DFT results

At the DFT (PBEsol) level, InF$_3$ (space group No. 167) (remark: doubtful) shows a directionally averaged hole effective mass (harmonic mean) of 3.099 mₑ. According to r2SCAN meta-GGA, SmCo2Be2 (space group C2/m) (remark: 4f moments left out) has a maximum local moment m$_{max}$ of 1.36 Bohr magnetons, a J$_s$ of 0.00 T and a modulus of the electron spin polarization P(E$_F$) of 0.0 %. At the r²SCAN+rVV10 level, AcSbTe (space group No. 62) shows a formation energy from the elements of -1.48 eV per atom. At the r²SCAN+rVV10 level, Na2BaSbH (space group P4/mbm) shows a density of 3.77 g/cm³ and a cohesive energy E$_c$ of 2.62 eV per atom. At the DFT-LDA level, PtCuAl$_2$ (space group No. 187) shows a lowest zone-center optical phonon frequency (negative if imaginary) of 84.26 cm^-1. At the DFT (PBEsol) level, WTiC (space group No. 160) (remark: without LO-TO splitting) shows a highest Γ-point phonon frequency of 703 cm^-1. At the DFT (PBEsol) level, ordered In$_{0.5}$Al$_{0.5}$N (space group No. 160) (+3% biaxial strain in the (0001) plane, other dimensions held) shows a directionally averaged hole effective mass (harmonic mean) of 0.285 mₑ, an energy relative to the unstrained structure of 25.57 meV/atom and a mean in-plane stress σ$_∥$ (positive = tensile) of 10.02 GPa. At the r2SCAN meta-GGA level, KGeSiH (space group No. 156) shows an average volume per atom of 20.6 Å^3/atom. At the DFT (PBE) level, Ta2VSiC (space group Cmcm) shows a net magnetization of 0.00 μB per atom. At the r2SCAN meta-GGA level, ordered Sr$_{0.5}$Ca$_{1.5}$N$_3$ (space group No. 8) shows a density of 3.08 g/cm³, an energy above the lowest-energy combination of other phases of 53 meV/atom, a cohesive energy E$_c$ of 4.34 eV per atom and a total density of states (TDOS) at E$_F$ of 0.37 per eV per atom. According to r2SCAN meta-GGA, InTi$_4$N$_3$ (space group No. 166) has an average volume per atom of 11.8 Å^3/atom. According to PET-OMAD-S (machine-learned potential), SbAlP$_2$ (space group No. 156) has a formation energy from the elements of -0.02 eV per atom. At the r²SCAN+rVV10, from the optical spectrum level, BaPb (space group No. 63) shows a Drude plasma frequency of 2.13 eV. According to r2SCAN meta-GGA, PbMo$_6$Se$_8$ Chevrel phase has a density of 7.25 g/cm³, an energy above the lowest-energy combination of other phases of 2 meV/atom, a cohesive energy E$_c$ of 4.40 eV per atom and a total density of states (TDOS) at E$_F$ of 0.47 per eV per atom. Measurements on Pb0.5Mo3Se4 (alloy, rhombohedral, R-3) find a density of 7.42 g/cm³ (directly measured density). According to HSE06 hybrid DFT, CaCdF4 (space group P4/mmm) has a calculated E$_g$^dir of 6.60 eV. According to r²SCAN+rVV10, ordered Cs$_{0.5}$Na$_{0.5}$InTe$_2$ (space group No. 97) has a density of 5.25 g/cm³, an energy above the lowest-energy combination of other phases of 36 meV/atom and a cohesive energy E$_c$ of 2.94 eV per atom. At the PBE level, the Pt$_3$Ru layer on the (0001) face of ruthenium held at 250 °C and 100 Pa (remark: counted from water less hydrogen) shows a ΔE(O*) of 1.20 eV. At the DFT (PBEsol) level, ordered K$_{1.75}$Li$_{0.25}$S (space group No. 215) shows an average volume per atom of 31.0 Å^3/atom. According to r2SCAN meta-GGA, CaCo$_2$PtO$_6$ (space group No. 5) has a net magnetization of 0.00 μB per atom. According to r2SCAN meta-GGA, ordered Mg$_{0.875}$Zn$_{0.125}$ (space group No. 187) has a density of 2.322 g/cm³, a mean nearest-neighbour (NN) spacing of 3.065 Å, a lattice parameter a of 6.241 Å, a cell length c of 4.992 Å, a mean interatomic distance between zinc and its 12 nearest neighbouring atoms of 3.088 Å and a mean interatomic distance between magnesium and its 12 nearest neighbouring atoms of 3.101 Å. According to DFT (PBEsol), TaWSi (space group No. 156) has a (ρλ)_ab of 11.95 10⁻¹⁶ Ω m² and a product of resistivity and electron mean free path along the c direction of 9.014 10⁻¹⁶ Ω m². According to RPBE, SrSnP (space group No. 129) has a calculated energy gap of 0.00 eV. When it is measured, the band gap is 0 eV (a metal, no gap). According to DFT (PBEsol), 3R-CuAlO$_2$ (temperature: 300) has a largest eigenvalue of the κ$_l$ tensor at 300 K (Peierls–Boltzmann equation, DFT-PBEsol) of 67.76 W/(m·K), a PBEsol Boltzmann-transport lattice thermal conductivity κ$_l$ along the lowest-κ direction at 300 K of 53.70 W/(m·K), a PBEsol-BTE phonon thermal conductivity anisotropy factor (maximum/minimum) at T = 300 K of 1.26, a κ$_l$,avg (300 K, isotopically pure, BTE, PBEsol) of 59.19 W/(m·K), a PBEsol-BTE average phonon linewidth normalized by frequency at 300 K of 1.9 % and a thermal-conductivity-weighted median phonon mean free path Λ$_{50}$ at 300 K (Boltzmann transport, PBEsol) of 70.2 nm. At the SevenNet-0 (machine-learned potential) level, AlB$_2$ (space group No. 191) shows an average volume per atom of 8.6 Å^3/atom. According to r2SCAN meta-GGA, LiMn$_2$Ti$_3$O$_8$ (space group No. 160) has a calculated energy gap of 0.00 eV. At the r2SCAN meta-GGA level, A15 Nb$_3$Ir shows an e-ph coupling constant of 0.479 and an electron mean free path at 300 K of 5.422 nm. At the r²SCAN, averaged at 300 K level, wurtzite-derived Zn$_3$MoN$_4$ shows a mean hole effective mass m$_h$* of 1.69 mₑ. According to r²SCAN, of the electrons alone, at long wavelengths, CsGaTe$_2$ (space group No. 140) has a birefringence of 0.373 and a refr. index of 2.461. According to PET-OMat-S+D3(BJ) (machine-learned potential), a sheet of WMoS4 (space group Cm) (1 layer) has an energy of cleavage of 0.50 J/m^2. At the r²SCAN+rVV10 level, MnGeTe$_2$ (space group No. 129) shows a density of 5.61 g/cm³, an energy above the lowest-energy combination of other phases of 45 meV/atom and a cohesive energy E$_c$ of 3.41 eV per atom. At the DFT (PBEsol) level, Ga$_2$AsN (space group No. 115) shows an average volume per atom of 16.4 Å^3/atom. At the DFT (PBE) level, Sr2InPaO6 (space group I4/m) shows a density of 6.65 g/cm³ and a cohesive energy E$_c$ of 5.95 eV per atom.